DFT results

| Formula | Symmetry | Case | Method | Remark | Result | experiment |
|---|---|---|---|---|---|---|
| YRhB4 | Cmmm | - | a learned potential, quasi-harmonic to first order, on a structure that the potential relaxed and DFT didn't | - | average linear thermal expansion coefficient at 300 K (machine-learning potential) 6.8 ×10⁻⁶ K⁻¹; average coefficient of linear thermal expansion between 300 and 1000 K from a machine-learned interatomic potential 8.5 ×10⁻⁶ K⁻¹; mean Grüneisen constant at 300 K using a machine-learned force field 1.57; MLIP-predicted isochoric thermal pressure coefficient at 300 K 4.33 MPa/K; linear thermal expansion coefficient along the a axis at 300 K from a machine-learning potential 5.4 ×10⁻⁶ K⁻¹; MLIP-predicted axial thermal expansion coefficient α_b at 300 K 5.2 ×10⁻⁶ K⁻¹ | - |
| NaCaScF6 | P3 | compare: mixture | RPBE against the same mixture | - | ΔE_RPBE vs. competing-phase mixture 26 meV/atom | - |
| CoFeCrS4 | P4122 | - | r2SCAN | - | density 4.05 g cm⁻³; energy relative to competing phases 42 meV/atom; E_coh 4.23 eV per atom; density of states at the Fermi energy 0.24 per eV per atom | - |
| rhombohedral NaN3 | - | uniaxial [11-20] strain of +3% | PBEsol | doubtful: the cells may differ in a second way, such as a distortion that only some of them made, so their differences needn't come from the stated change | c-axis lattice parameter 15.15 angstrom; density 1.863 g cm⁻³; average nearest-neighbor distance 1.502 angstrom; shortest Na nearest-neighbour distance 2.462 angstrom; distance from Na to its farthest first-shell neighbor 2.531 angstrom; mean strain normal to the load axis -1.602 % | unstrained NaN3 (F5_1, trigonal, R-3m): a = 3.646, c = 15.214 Å; unstrained NaN3 (hexagonal, R-3m): density 1.846 g/cm³ (293 K) |
| Ti3Se3SCl4 | P1, #1 | - | HSEsol | - | mean atomic volume 23.7 Å3/atom | - |
| RbK2(SeO3)F | Cm, #8 | wavelength: 1064 | crystal optics for second-harmonic generation (r²SCAN's bands, shifted to HSE06's gap) | - | birefringence at a wavelength of 1064 nm 0.043; minimum phase-matchable second-harmonic wavelength λ_SH 311 nm | - |
| Nd4Ti3O12 | R-3, #148 | - | r2SCAN | - | mean atomic volume 11.9 Å3/atom | - |
| CsCl-type NiAl | - | - | rSCAN | - | density of electronic states g(E) within roughly 0.4 eV on either side of the Fermi level 0.424 states/eV per atom | - |
| InGaSeTe | P3m1 | sheet, 2 layers | PBE+D3(BJ) | - | cleaving energy 0.19 J m-2 | - |
| AuCuGe2 | P-3m1, #164 | lattice parameters set to AuCuSn2 values | PBEsol | - | average nearest-neighbor distance 2.666 angstrom; avg. NN distance at the Ge site (6 neighbors) 2.773 angstrom | - |
| rhombohedral Sb | - | (0001) biaxial strain, ε = -1% | SevenNet-0 (machine-learned potential) | - | wavenumber of the lowest-lying optical phonon at the Brillouin zone centre (negative if imaginary) 100.9 cm⁻¹ | - |
| YB6 | Pm-3m, #221 | at 2.5 GPa | r2SCAN | - | density of electronic states g(E) within roughly 0.2 eV on either side of the Fermi level 0.116 states/eV per atom | - |
| alpha-Zr | - | at 6 GPa | PBEsol | without LO-TO splitting | top zone-centre optical mode 188 cm⁻¹ | - |
| ordered Ge0.3Si0.7 | R3m, #160 | - | PBEsol | - | theoretical maximum bandgap in the neighbourhood of the Fermi energy 0.260 eV; theoretical energy gap between occupied and unoccupied states 0.260 eV | Ge0.3Si0.7 (alloy, amorphous): optical gap 1.5 eV (film, hydrogenated (a-Si1-xGex:H)) |
| ZnO | F-43m, #216 | (111) biaxial strain, ε = -3% | PBEsol | - | mean atomic volume 11.4 Å3/atom | unstrained ZnO (P63mc): volume 11.90 Å³/atom (293 K, diffraction) |
| wurtzite CdSe | P63mc | - | r2SCAN | - | E_form -0.76 eV per atom | formation enthalpy -143.1 kJ/mol (α, 298.15 K, selected value from second and third law evaluations, vapour pressure and EMF) |
| bcc Ba | - | - | PBEsol | - | lattice parameter a 4.876 angstrom; density 3.933 g cm⁻³; average nearest-neighbor distance 4.223 angstrom; shortest Ba–X distance (X any atom) 4.223 angstrom | a = 5.025 Å (293 K), density 3.61 g/cm³ (293 K) |
| Au2Ga2Sn | I4/mmm | - | r2SCAN | - | mean interband contribution to Im ε between 800 and 2500 nm 40.7; mean absorption cross section per unit volume of a small sphere in water at wavelengths from 700 to 1350 nm 2.6 μm² per μm³; mean absorption cross section per unit volume of a small sphere in water at wavelengths from 400 to 700 nm 9.5 μm² per μm³ | - |
| IrCuAl2 | P4/mmm | - | PET-OMat-S (machine-learned potential) | - | E_form -0.57 eV per atom | - |
| Ti3VO8 | P-4m2, #115 | - | LDA | - | theoretical band gap 0.00 eV | - |
| Ca2Ag2BiAs | P2_1/m, #11 | - | r2SCAN | - | density 6.68 g cm⁻³; energy relative to competing phases 37 meV/atom; density of states at the Fermi energy 0.01 per eV per atom | - |
| ordered Cd0.4Hg0.4Zn0.2Te | Imm2, #44 | - | PET-OMat-S (machine-learned potential) | without LO-TO splitting | top zone-centre optical mode 165 cm⁻¹ | - |
| BaMnO2 | P3_121, #152 | - | PBE | - | magnetic moment 0.00 μB/atom | - |
| Li3Ba2BiTe3 | Pmm2, #25 | - | r²SCAN+rVV10, from the optical spectrum | - | Drude plasma energy ħω_p 3.86 eV | - |
| NaTiS2 | R-3m, #166 | - | PET-OMAD-S (machine-learned potential) | - | mean atomic volume 17.5 Å3/atom | volume 17.87 Å³/atom (diffraction) |
| TiO2 | Pnma, #62 | - | r2SCAN | without LO-TO splitting | top zone-centre optical mode 723 cm⁻¹ | TiO2 (rutile, P42/mnm): highest zone-centre phonon 24.78 THz (B2g mode, Raman scattering) |
| CsSb4O6I | P6/mmm, #191 | - | rev-vdW-DF2 | - | mean atomic volume 23.8 Å3/atom | - |
| ordered In0.5Ga0.25Al0.25P | P-4m2, #115 | lattice parameters set to In2GaAlAs4 values | PBE | - | harmonic mean of the directional hole effective masses 0.101 m_0; G_H 34.43 GPa; E_VRH 79.20 GPa; C11 88.05 GPa; C12 4.73 GPa | - |
| MnPtSb | F-43m, #216 | - | revPBE | - | theoretical band gap 0.00 eV | - |
| Sc2AlGe | Fm-3m, #225 | - | PBEsol | - | density 4.21 g cm⁻³; density of states at the Fermi energy 0.72 per eV per atom | - |
| SrCuSb | P-6m2, #187 | - | r2SCAN | - | r2SCAN resistivity of a square wire of width 8 nm at 300 K 120.7 μΩ·cm | - |
| TiPdSi | P4/nmm, #129 | - | PBEsol | - | wavenumber of the lowest-lying optical phonon at the Brillouin zone centre (negative if imaginary) 123.0 cm⁻¹ | - |